Q: What does LDA give for RbKSn<sub>4</sub> (Cm, No. 8) (compare: mixture)?
A: The computed band gap in LDA is 0.00 eV.

Task: estimate the PBE result for antiperovskite Ni<sub>3</sub>CdN (+2% biaxial strain in the (001) plane).
Answer: volume 11.9 Å³ per atom
When unstrained Ni3CdN (Pm-3m) is measured, the volume is 11.40 Å³/atom (diffraction).